Computed values

Q: What does r²SCAN0, of the electrons alone, at long wavelengths give for InY3O6 (#148)?
A: The refractive index anisotropy (Δn) is 0.018 and the refractive index n is 1.861.

Q: What does r²SCAN+rVV10 shifted to the HSE06 gap give for SnAuLa3Se7 (#173)?
A: The n_⊥c (λ = 589 nm) is 3.21 and the real part of the refractive index for E ∥ c at 589 nm is 3.12.

Task: estimate the r²SCAN result for V2RhC (P63/mmc).
Answer: compression modulus 259 GPa

Task: estimate the r²SCAN+rVV10 result for GaY4SbTe2 (#10).
Answer: ρλ figure of merit along the worst transport axis 64.0 ×10⁻¹⁶ Ω m²

Task: estimate the r²SCAN result for Ti4AsPN2 (#187).
Answer: electronic DOS at the Fermi energy 0.26 per eV per atom

Task: estimate the r²SCAN, with independent particles result for AlZn2Sr2 (#71).
Answer: k_film(193 nm) 1.48 and thin-film refractive index (n) at λ = 193 nm 0.76

Task: estimate the r²SCAN with HSE06 band edges result for a Mn dopant on a Ba site (MnBa) in cubic barium difluoride.
Answer: (+2/+3) charge transition level below the CBM 8.59 eV, (+1/+2) charge transition level above the VBM 2.87 eV, (+1/+2) charge transition level below the CBM 5.90 eV, (0/+1) charge transition level above the VBM 3.67 eV and (0/+1) charge transition level below the CBM 5.09 eV

Q: What does GGA-PBEsol give for the (211) surface of Ta5AlSb2 (I4/mcm)?
A: The specific surface energy is 1.9 J/m^2.

Q: What does r²SCAN give for Ga2Pt2ZrCa (#164)?
A: The interband contribution to ε_2 at 0.5 eV is 57, the interband contribution to ε_2 at 0.75 eV is 25, the interband contribution to ε_2 at 1 eV is 12, the interband contribution to ε_2 at 1.25 eV is 9.9, the interband contribution to ε_2 at 1.5 eV is 12 and the interband contribution to ε_2 at 2 eV is 9.5.

Q: What does r²SCAN give for CaNb(PO4)2 (C2/m)?
A: The EFG V_zz (Ca) is -3.77 ×10²¹ V/m², the Ca quadrupolar asymmetry parameter η_Q is 0.88, the Ca quadrupolar coupling constant C_Q (absolute value) is 3.72 MHz, the Ca NQR frequency ν_NQR (highest line) is 0.730 MHz, the EFG V_zz (Nb) is -10.1 ×10²¹ V/m² and the Nb quadrupolar asymmetry parameter η_Q is 0.41.

Q: What does r²SCAN give for Ba(N3)Cl (P21/m) (at 300 K)?
A: The force from third-order IFCs as % of that from second-order IFCs at classical thermal displacements is 17.

Task: estimate the r²SCAN result for GaMnCr4 (#12).
Answer: occupation n_3d per Cr atom 5.1, normalized first moment of the occupied Cr 3d projected density of states about E_F -2.51 eV, occupation n_3d per Mn atom 5.6, normalized first moment of the occupied Mn 3d projected density of states about E_F -3.34 eV, occupation n_4s per Ga atom 1.2 and normalized first moment of the occupied Ga 4s projected density of states about E_F -7.72 eV

Task: estimate the r²SCAN result for CuMg2V2O8 (P21/c) (at 300 K).
Answer: κ_L along a 6.2 W m-1 K-1, lattice thermal conductivity along [010] 6.4 W m-1 K-1 and phonon thermal conductivity parallel to c 5.8 W m-1 K-1

Task: estimate the r²SCAN+SOC result for IrAl2 (Immm).
Answer: electronic density of states near the Fermi level (within about 0.2 eV) 0.171 states/eV per atom and mean Fermi speed 8.177 10⁵ m/s

Task: estimate the r²SCAN+rVV10 result for GaCu2AgTe4 (#121).
Answer: CIELAB lightness L* 44, redness (a*) -14, yellowness (b*) -19 and CIE 1976 a,b chroma 24

Task: estimate the vdW-DF-cx result for Ag2ZnLu3Li3 (#174).
Answer: electronic density of states near the Fermi level (within about 0.4 eV) 0.815 states/eV per atom

Task: estimate the r²SCAN result for CuPF6 (cuprous hexafluorophosphate) (#225).
Answer: Pugh's ductility index (B/G) 10.3, compressional wave velocity 3.98 km/s, transverse sound velocity 1.17 km/s, average sound velocity 1.33 km/s, Debye temperature 164 K and minimum phonon thermal conductivity 0.60 W m-1 K-1

Q: What does r²SCAN+rVV10 give for CsUO3Br (P21/m)?
A: The elastic stiffness C46 is 1.9 GPa.

Task: estimate the r²SCAN+rVV10 result for GaDyTl2I6 (#146).
Answer: conduction-band density-of-states effective mass 2.7 m_0, effective DOS N_c (T = 300 K) 1.1e+20 per cm³, energy separation between the two lowest conduction bands 0.07 eV, hole effective mass m_p* 0.85 m_0, m_h* (DOS) 0.85 m_0 and N_V (300 K) 2e+19 per cm³

Q: What does HSE06 with spin–orbit coupling give for valence-band holes in AlRhTiMg (#216)?
A: The Seebeck coefficient S at T = 600 K and doping concentration 1e+18 cm⁻³ is 832 μV K⁻¹, the Seebeck coefficient S at T = 600 K and doping concentration 1e+19 cm⁻³ is 635 μV K⁻¹, the Seebeck coefficient S at T = 600 K and doping concentration 1e+20 cm⁻³ is 437 μV K⁻¹ and the Seebeck coefficient S at T = 600 K and doping concentration 1e+21 cm⁻³ is 243 μV K⁻¹.

Task: estimate the HSE result for GdSeCl (Pmmn).
Answer: calculated band gap 3.3 eV

Q: What does r²SCAN give for Al3Ni2Ca (#63)?
A: The EFG V_zz (Ca) is -1.69 ×10²¹ V/m², the Ca quadrupolar asymmetry parameter η_Q is 0.05, the Ca quadrupolar coupling constant C_Q (absolute value) is 1.67 MHz, the Ca NQR frequency ν_NQR (highest line) is 0.357 MHz, the EFG V_zz (Ni) is -2.69 ×10²¹ V/m² and the Ni quadrupolar asymmetry parameter η_Q is 0.65.

Task: estimate the r²SCAN result for the ZnLa2BaS5 (102) surface (#140) (La termination above S, from the bulk band edges).
Answer: surface ionization energy 5.1 eV

Task: estimate the rev-vdW-DF2 result for SrBa3Ge2O6 (#164) (+2% biaxial strain in the (10-10) plane).
Answer: hole conductivity effective mass (directional harmonic mean) 0.922 m_0

Task: estimate the GGA-PBEsol result for the C15 Ir2Y (111) surface.
Answer: vacuum work function 3.1 eV

Q: What does r²SCAN give for Li2SnF6 (P-31m)?
A: The compression modulus is 66 GPa.

Q: What does PBEsol ΔSCF, scaled to measurement give for AcNaN2H2 (#12)?
A: The estimated energy of the first Ce³⁺ 4f–5d absorption band is 2.48 eV.

Q: What does r²SCAN give for GdS3H3 (#176)?
A: The hole effective mass in the ab plane is 1.2 m_0 and the m_h* along c is 0.44 m_0.

Q: What does GGA-PBEsol give for PtRu3 (#44)?
A: The ΔE_f is 0.1 eV/atom.

Q: What does r²SCAN give for NpInMg2O6 (#146)?
A: The hole effective mass in the ab plane is 5.2 m_0 and the m_h* along c is 26 m_0.

Q: What does r²SCAN give for ZrNiZn2 (Pmmn)?
A: The interband contribution to ε_2 at 3 eV is 11 and the interband contribution to ε_2 at 5 eV is 9.1.

Task: estimate the r²SCAN+rVV10 result for In2Mg2RbCl7 (#12).
Answer: conduction-band effective mass 0.99 m_0